Compound, Symmetry, Case, Method, Result, lab value
Li₆FeBr₈, I4/mmm, -, r2SCAN+U, "calculated smallest direct band-gap energy Eg,dir 3.24 eV", -
CS₁₄, R-3m, under 1 GPa pressure, HSE06+D3, V/N 24.9 Å³ per atom, CS14 (R-3m) at ambient pressure: volume 25.30 Å³/atom (diffraction)